Laboratory data

When V4Cu3S8 (Cm, Z = 2, diffraction) is measured, the conventional cell volume is 481 Å³.